Crystal  Symmetry  System  Functional  Remark  Magnetic moment [μB/atom]  observed
UIn3I2Cl6  C2/m  -  r²SCAN+U  -  0.00  -
KCeCr2O8  P-3m1  -  r²SCAN+U  -  0.08  -
IrNiZrSc  F-43m  -  r2SCAN  -  0.00  -
Al2CS  P-3m1  -  r2SCAN  -  0.00  -
CoPt6Cu  Fm-3m  -  r2SCAN  -  0.37  CoPt6Cu (alloy, Pm-3m): saturation moment per atom = 0.35 μB (5 K, SQUID magnetization at 5 T)
CrLiGe2O6  C2/c  (010) slab, 8.5 Å film  HSE12  -  0.30  -
PdNiTeO6  P4_2nm  -  r²SCAN+U  -  0.00  -
NiTiAs  Pnma  -  r2SCAN  -  0.00  -
MgTi2O10P2  P2_1/c  -  r²SCAN0  -  0.00  -
PaCoF6  R-3  -  r²SCAN+U  -  0.50  -
FeCuLuBaO5  P4mm  +0.75% uniaxial strain along [110]  r2SCAN  not the ground state  0.54  -
AlIn3Sb2As2  P222_1  -  r²SCAN+rVV10  -  0.00  -
Co5Y2P2  P4/mmm  +3% biaxial strain in the (001) plane, other dimensions held  PBEsol  -  0.06  -
Hf2FeLaN4  Cmcm  -  r2SCAN  -  0.00  -
Ba3SrSi4  Pmm2  -  r2SCAN  -  0.00  -
Sc6N2S  C2/m  -  r2SCAN  -  0.00  -